DFT results

HSE06 predicts that double perovskite Cs2NaFeCl6 has a calculated band gap of 3.11 eV. Measurements on it find an optical gap of 2.1 eV (roughly, at room temperature, by optical absorption and photoluminescence, on a single crystal). r2SCAN predicts that a (331)-oriented surface of fluorite CeO2 (top layer O, then Ce, from the bulk band edges) has a CBM depth below vacuum of 3.71 eV. In the lab, CeO2 (Fm-3m) shows a surface electron affinity of 4 eV (from conduction band minimum versus vacuum). r2SCAN gives Na2 Sc2 Se6 Ti1 (C2/m) a me* (DOS) of 3.3 m_0, a Nc at 300 K of 1.5e+20 per cm³, an energy distance from the lowest conduction band to the next of 0.05 eV, an effective mass of holes of 0.46 m_0, a mh* (DOS) of 1.1 m_0 and a valence-band effective DOS at 300 K of 2.8e+19 per cm³. HSE06 predicts that Ca2 F8 Mo1 (C2/m) has a largest sphere-integrated Mo moment magnitude of 1.16 μB. PBE0 predicts that C at the O position (CO) in A-La2O3 (remark: the host may rearrange around C_O(+6); C_O(+6) may not be converged; the host may rearrange around C_O(+4)) has a (+4/+6) defect level above the top of the valence band of 2.70 eV. r2SCAN+rVV10 shifted to the HSE06 gap gives Ca(BC4N4)2·3H2O (P-1) a long-wavelength index of refraction of 1.55, an electronic dielectric constant of 2.42, a real part of the complex refractive index at 589 nm of 1.57, a double refraction at long wavelengths of 0.029, a birefringence at 589 nm of 0.030 and a reciprocal dispersive power of 53. r2SCAN+rVV10 predicts that Ba1 I6 In2 Pb1 (R3) has an electron occupation of the 5p subshell per barium atom of 6.0, an occupied Ba 5p band center relative to the valence band maximum of -13.32 eV, an electron occupation of the 6s subshell per lead atom of 2.0, an occupied Pb 6s band center relative to the valence band maximum of -7.67 eV, an electron occupation of the 6p subshell per lead atom of 1.5 and an electron occupation of the 5s subshell per indium atom of 2.0. r2SCAN gives Cu1 Pu2 Rb1 S4 (Cmcm) a Vzz(Rb) of -2.07 ×10²¹ V/m², a Rb-site field-gradient asymmetry parameter of 0.18, a Rb NQCC (absolute value) of 6.69 MHz, a frequency of the uppermost Rb NQR line of 3.36 MHz, a Vzz(Cu) of -1.95 ×10²¹ V/m² and a Cu-site field-gradient asymmetry parameter of 0.63. r2SCAN gives Ag4 In1 (Fdd2) a Fermi-level density of states of 0.25 per eV per atom. r2SCAN gives Cr1 Ga1 Mn6 N2 (P4/mmm) a bulk modulus B of 123 GPa. r2SCAN+rVV10 predicts that monoclinic TiBr4 has a mean Bader atomic volume of titanium of 10.4 Å³ and a mean Bader atomic volume of bromine of 39.8 Å³. r2SCAN+rVV10 predicts that Br6 Cs1 Hg1 Pa1 (P-31c) has an occupied Pa 5f band center relative to the valence band maximum of -2.11 eV, an electron occupation of the 4p subshell per bromine atom of 5.2 and an occupied Br 4p band center relative to the valence band maximum of -2.51 eV. PBEsol predicts that PdNi2AgCu2 (Cmmm) has a N(E) within ~0.2 eV of EF of 1.059 states/eV per atom, a degree of spin polarisation around EF of -37.92 %, a shear modulus (VRH average) of 54.30 GPa, a VRH Young's modulus of 143.7 GPa, a maximum local spin moment of 0.346 μB and a Poisson's ratio νH in the Hill approximation of 0.323. r2SCAN gives Mg3 N3 W1 (Cmcm) a mean Bader atomic volume of magnesium of 4.9 Å³, a mean Bader atomic volume of tungsten of 19.5 Å³ and a mean Bader atomic volume of nitrogen of 15.4 Å³. r2SCAN predicts that N19 Nb18 (Pmm2) has an elastic shear modulus of 209 GPa and a Young modulus of 514 GPa. r2SCAN gives Co1 Ir4 Sc5 (P4/mmm) a real part of the dielectric function at 633 nm of -7.8 and an imaginary permittivity ε″ at 633 nm of 14. PBEsol predicts that Ag4 Co1 (Ibam) (+0.75% uniaxial strain along [100]) has a distance from silver to the furthest atom in its first coordination sphere of 3.273 Å and a strain averaged over the two transverse directions of -0.297 %. HSE06 predicts that the Si-H pair (Si(Ga)–H(i)) in CuAu-type InGaAs2 (an ordered alloy) has a binding energy ((Si(Ga)–H(i))⁰ from Si(Ga)⁺¹ + H(i)⁺¹ + 2 e⁻, positive = bound) of 0.50 eV. r2SCAN+rVV10 predicts that Mo2TeSeS2 (P3m1) (remark: may be too low, without LO-TO splitting) has a maximum phonon frequency of 452 cm⁻¹. PBEsol predicts that As1 Ga4 P3 (P3m1) has a calculated smallest valence-to-conduction band gap at the same k-point of 0.943 eV. r2SCAN+U predicts that Ba2CrSnO6 (I4/mmm) has a magnitude of the spin contribution to the chromium magnetic moment in the presence of SOC of 1.72 μB. r2SCAN gives Al8 Ge1 Sc3 (Pmmm) a cell volume per atom of 17.1 A^3/atom. r2SCAN predicts that Al3 O7 P1 (R3m) has a F_vib(50 K) of 98 meV per atom, a F_vib(100 K) of 97 meV per atom, a F_vib(200 K) of 93 meV per atom, a F_vib(298 K) of 83 meV per atom, a F_vib(600 K) of 22 meV per atom and a F_vib(1000 K) of -109 meV per atom. HSE06 gives the (100) surface of MgCd2Se3 (C2/m) (11.8 Å film) a calculated smallest valence-to-conduction band gap at the same k-point of 1.553 eV.